formula & space group & case & expt. & method & remark & result \\
\hline
orthorhombic Cu2GeSeS2 & Imm2 & - & - & Boltzmann equation in r2SCAN & without scattering by electrons & ratio of the best direction's lattice thermal conductivity to the worst's at 300 K by the Boltzmann equation in r2SCAN 1.30; lattice thermal conductivity in its worst direction at 300 K by the Boltzmann equation in r2SCAN 4.31 W/(m K); mean lattice thermal conductivity in r2SCAN at 300 K 4.8 W/(m K) \\
orthorhombic Rh8SnGe2 & Immm & - & - & r2SCAN meta-GGA & - & mean Bader charge (Rh) -0.23 e; mean Bader charge (Sn) 0.92 e; mean Bader charge (Ge) 0.45 e \\
rhombohedral Y3ZrO6 & R-3 & (10-11) slab & - & r2SCAN+rVV10 & may be polar & surface energy 1.34 J/m² \\
Sr2Zn2BiSbF2 & P4mm & on the lattice of Ba2Zn2BiSbF2 & - & BLYP & - & theoretical band gap 0.00 eV \\
trigonal Rb9Au3O2 & P-3m1 & - & - & r2SCAN meta-GGA & - & formation energy -0.58 eV per atom \\
cubic Mn3AlC & Pm-3m & j: 0.66, double counting: fixed, bands: r2scan, kelvin: 600 & - & r2SCAN+DMFT at 600 K with J = 0.66 eV and a fixed double counting & - & magnetic ions' share of the states at the poorer edge of the gap by DMFT, taken as 0 if there is no gap or a wide band sets it 0.00 % \\
silicon oxynitride glass (N/(N+O) = 0.29) & - & - & - & r2SCAN+rVV10 & a learned potential made the glass; the cells have voids & harmonic heat capacity (100 K) 0.227 J/(g K); harmonic heat capacity (150 K) 0.378 J/(g K); harmonic heat capacity (200 K) 0.510 J/(g K); harmonic heat capacity (250 K) 0.623 J/(g K); harmonic heat capacity (300 K) 0.719 J/(g K); harmonic heat capacity (400 K) 0.866 J/(g K) \\
monoclinic MgTiF5 & C2/c & - & - & r2SCAN+U & - & magnetic moment 0.00 μB per atom \\
monoclinic Ta4Mo3 & C2/m & +1% (001) biaxial strain & - & DFT (PBEsol) & - & volume 16.7 Å³ per atom \\
nine-layer rhombohedral BaRuO3 & - & under uniaxial strain of -0.8% in the [0001] direction & unstrained BaRuO3 (9-layer polytype, R-3m): highest zone-centre phonon 625 cm⁻¹ (single crystal, 300 K, Raman scattering) & PET-MAD-S 1.6 (machine-learned potential) & without LO-TO splitting & highest zone-center phonon 626 cm⁻¹ \\
orthorhombic CaV2O5 & Pmmn & - & - & r2SCAN+U & - & volume 12.5 Å³ per atom \\
tetragonal ScAl4N5 & I-4m2 & under uniaxial strain of -0.75% in the [100] direction & - & r2SCAN meta-GGA & - & lowest optical phonon at the zone centre (negative if imaginary) 143.5 cm⁻¹; mean lattice thermal conductivity at 300 K 102.8 W/(m K); lattice thermal conductivity across the c axis at 300 K 132.7 W/(m K); mean lattice thermal conductivity at 300 K with a single isotope of each element 102.8 W/(m K) \\
monoclinic CuMn5O12 & C2/m & - & - & r2SCAN+U+rVV10 & - & electrons per atom (filled shells, Cu 3d) 8.9; band centre from the valence band top (filled shells, Cu 3d) -4.86 eV; electrons per atom (filled shells, Mn 3d) 4.8; band centre from the valence band top (filled shells, Mn 3d) -3.92 eV; electrons per atom (filled shells, O 2p) 4.8; band centre from the valence band top (filled shells, O 2p) -2.94 eV \\
chalcopyrite CdGeAs2 & - & based on the r²SCAN-rVV10 crystal structure & band gap 0.53 eV (0 K) & r2SCANh & - & theoretical least direct gap 0.60 eV \\
orthorhombic Rb2PtTe2 & Immm & - & - & r2SCAN+SOC & The undoped crystal's own electrons and holes change the coefficient by 10 μV/K or more up to 10¹⁹ per cm³ at 900 K, and the second set's often at heavier doping and lower temperature too. Those values hang on the gap, and on giving electrons and holes the same relaxation time. r2SCAN usually makes a gap too narrow. HSE06 gives these bands a gap of 1.57 eV & undoped conductivity over relaxation time (a, 600 K) 0.00099 ×10¹⁸ per Ω m s; undoped conductivity over relaxation time (a, 900 K) 0.062 ×10¹⁸ per Ω m s; undoped conductivity over relaxation time (b, 600 K) 0.00059 ×10¹⁸ per Ω m s; undoped conductivity over relaxation time (b, 900 K) 0.036 ×10¹⁸ per Ω m s; undoped conductivity over relaxation time (c, 600 K) 1.9e-05 ×10¹⁸ per Ω m s; undoped conductivity over relaxation time (c, 900 K) 0.00092 ×10¹⁸ per Ω m s \\
D019 MoCo3 & P6_3/mmc & - & - & PBEsol+DMFT & - & largest lasting moment of a d shell in the paramagnet 0.240 μB; largest instantaneous moment of a d shell 1.765 μB; mass enhancement of the quasiparticles 1.531 \\